## Y2PtAgAl4 [Amm2]
DFT-r2SCAN results
Ag-site Vzz: 4.26 ×10²¹ V/m²

## CdZnS2 [Cm]
r²SCAN+D4 results
calculated bandgap: 1.97 eV

## SrLaAg2As2 [P-3m1], on the lattice of SrLaAg2Sb2
DFT-HSE06 results
wavenumber of the lowest-lying optical phonon at the Brillouin zone centre (negative if imaginary): 58.66 cm^-1

## Sc3RhIn2 [Cmmm]
DFT-r2SCAN results
interband ε2 at 0.5 eV: 69
interband ε2 at 0.75 eV: 47
interband ε2 at 1 eV: 29
interband ε2 at 1.25 eV: 22
interband ε2 at 1.5 eV: 19
interband ε2 at 2 eV: 16

## C20H16Br2 [P-1, triclinic], -0.8% biaxial strain in the (001) plane
HSE06+D3 results
calculated smallest direct gap: 4.344 eV
total energy per atom referenced to zero strain: 0.244 meV/atom
average in-plane stress (σxx + σyy)/2 (tensile > 0): -0.156 GPa

## MnZr6I12 [R-3]
r²SCAN+rVV10 results
average Bader charge of Mn: -2.15 e
average Bader charge of Zr: 1.56 e
average Bader charge of I: -0.60 e

## CaIrSi2 [Cmcm, orthorhombic]
DFT-r2SCAN results
interband ε2 at 3 eV: 8.5
interband ε2 at 5 eV: 7.2

## O'3-NaNiO2 [C2/m], at 300 K
r²SCAN+U results
median group speed of heat-carrying modes in the direction of poorest heat conduction: 2.4 km/s
median τ of heat-carrying phonons along the direction of lowest κ: 8.5 ps

## BaCaZnBi2 [Cmc21, orthorhombic]
r²SCAN+rVV10 shifted to the HSE06 gap results
calculated E_onset − Eg: 0.13 eV
direct absorption onset at α = 10 μm⁻¹: 1.71 eV
direct optical absorption coefficient α at λ = 589 nm: 27 per μm
theoretical maximum power conversion efficiency of a 0.5 μm thick solar cell from direct absorption: 7.4 %

## Nb3AlC2 [P63/mmc], interstitial Li
DFT-r2SCAN results
interstitial lithium binding energy: -1.37 eV
voltage for inserting one lithium atom: -1.37 V
relaxation volume of one Li interstitial: 6.3 Å³
Li-induced change in net cell magnetic moment (one atom added): 0.00 μB

## PdAg2Zn5 [I4/mmm, tetragonal]
DFT-r2SCAN results
shortest Pd–Zn bond length: 2.65 Å
first-neighbor distance r(Zn–Zn): 2.65 Å
shortest Ag–Zn bond length: 2.74 Å

## LTO La2NiO4
N12 results
calculated bandgap: 0.00 eV
expt.: band gap = 4.0 eV (charge-transfer gap from optical and X-ray absorption spectra)